DFT results

| compound | symmetry | system | functional | remark | result | experimental value |
|---|---|---|---|---|---|---|
| tetragonal In8CaLi4 | I4/mmm | - | r2SCAN meta-GGA | - | plasma frequency 4.89 eV; rms Fermi velocity 7.12 ×10⁵ m/s; resistivity times mean free path 16.7 ×10⁻¹⁶ Ω m²; lowest plasma frequency 4.23 eV; highest plasma frequency 5.99 eV; resistivity times mean free path along best axis 12.7 ×10⁻¹⁶ Ω m² | - |
| Mg3Ni2O4(O2) | C2/m | gap: own, wavelength: 365, period: 100, width: 30, height: 150 | Meep, on r2SCAN | - | wire-grid extinction ratio at 365 nm 6.7 dB; wire-grid transmittance at 365 nm 77 % | - |
| orthorhombic Zn3AuCu4 | Pmma | - | r2SCAN meta-GGA | - | mean Bader charge (Cu) -0.01 e; mean Bader charge (Au) -0.70 e; mean Bader charge (Zn) 0.25 e | - |
| orthorhombic Sc6SbS4 | Cmcm | - | HSE06 hybrid DFT | - | calculated band gap 0.00 eV | - |
| trigonal FeMn4Ge3 | P-31m | - | r2SCAN meta-GGA | - | log moment slope with log volume 0.81; hydrostatic bulk modulus 107 GPa | - |
| tetragonal In2AsP | I-42d | Ni-for-In substitution | r2SCAN+rVV10 with HSE06 band edges | - | emission width at 300 K (hole capture at charge -1) 0.21 eV | - |
| monoclinic Sn3MgSc2 | C2/c | - | r2SCAN meta-GGA | - | field gradient Vzz (Sc) 0.61 ×10²¹ V/m²; field gradient's asymmetry (Sc) 0.79; quadrupole coupling size (Sc) 3.27 MHz; highest NQR line (Sc) 0.653 MHz; field gradient Vzz (Mg) 0.17 ×10²¹ V/m²; field gradient's asymmetry (Mg) 0.16 | - |
| orthorhombic GaAgCu14 | Amm2 | - | r2SCAN meta-GGA | - | states at the Fermi level 0.29 per eV per atom | - |
| PdAu4 | C2/m | (201) surface, ending in PdAu4 over PdAu4 | r2SCAN meta-GGA | - | work function 5.20 eV | - |
| Na2PuS3 | C2/m | - | r2SCAN meta-GGA | - | calculated least direct gap 0.60 eV; calculated band gap with spin-orbit coupling 0.48 eV | - |
| triclinic Y2MoO10Se2 | P-1 | - | r2SCAN meta-GGA | - | distance to the next valence band 0.01 eV | - |
| triclinic VYbO3 | P-1 | - | r2SCAN+U | - | density 8.25 g/cm³; energy above competing phases -44 meV/atom; states at Fermi level 0.62 per eV per atom | - |
| Fm-3m Cu(111) on Fm-3m SrS(100) | - | - | r2SCAN+rVV10 with HSE06 band edges | this method failed a lab check: a barrier's change between two metals on one substrate | electron barrier 0.925 eV; hole barrier 2.49 eV | - |
| hexagonal Pu3GeC | P63/mmc | - | r2SCAN meta-GGA | - | band centre from the Fermi level (filled shells, Ge 4p) -1.91 eV; electrons per atom (filled shells, C 2p) 2.8; band centre from the Fermi level (filled shells, C 2p) -3.00 eV | - |
| triclinic Zn2Ge2P2SbAs | P1 | +2.4% biaxial strain in the (001) plane, other dimensions held | DFT (PBEsol) | - | calculated smallest direct gap 0.165 eV | - |
| cubic ZnRbCsS | F-43m | - | PET-OMat-S (machine-learned potential) | - | shear modulus (Hill average) 6.21 GPa; Young's modulus (Hill average) 16.25 GPa; Poisson's ratio (Hill average) 0.308; longitudinal speed of sound in a polycrystal 2.482 km/s; transverse speed of sound in a polycrystal 1.306 km/s; elastic Debye temperature 131.7 K | - |
| La2YScS4 | P2/m | - | r2SCAN meta-GGA | - | absorption of a small sphere in water (400 to 700 nm) 51 μm²/μm³; absorption of a small sphere in water (700 to 1350 nm) 6.1 μm²/μm³ | - |
| rhombohedral Sn2NaCsBr6 | R3 | - | r2SCAN+rVV10 | - | energy above hull 62 meV/atom; cohesive energy 3.02 eV/atom; density 3.97 g/cm³; formation energy with spin-orbit coupling -1.235 eV/atom | - |
| P4/nmm ZrSiS(001) on Pbcn CaNb2O6(010) | - | - | r2SCAN+rVV10 with HSE06 band edges | this method failed a lab check: a barrier's change between two metals on one substrate | electron barrier 0.88 eV; hole barrier 4.41 eV | - |
| trigonal WNaKCl6 | P-31c | - | r2SCAN+U+rVV10 shifted to the HSE06 gap | - | refractive index at long wavelengths 1.82; electronic permittivity 3.30; refractive index at 589 nm 1.88; birefringence at long wavelengths 0.013; birefringence at 589 nm 0.003; onset of direct absorption at 1 per μm 1.55 eV | - |
| CsCl-type H4NF | - | - | SevenNet-0 (machine-learned potential) | - | lowest optical phonon at the zone centre (negative if imaginary) 186.7 cm⁻¹ | - |
| rhombohedral cuprous ferrite | - | - | r2SCAN+U | - | magnetic moment 0.00 μB/atom | saturation moment per atom = 1.25 μB (delafossite, rhombohedral, powder, in a saturating field, 8 K, pulsed-field magnetization) |
| orthorhombic NiY2B10 | Pbam | - | r2SCAN meta-GGA | - | shear modulus 127 GPa; Young's modulus 312 GPa; Poisson ratio 0.23; density 4.52 g/cm³; hydrostatic bulk modulus 193 GPa; universal anisotropy index 0.99 | - |
| SeS | P4/nmm | - | r2SCAN+rVV10, from the optical spectrum | - | plasma energy of the free electrons 5.39 eV | - |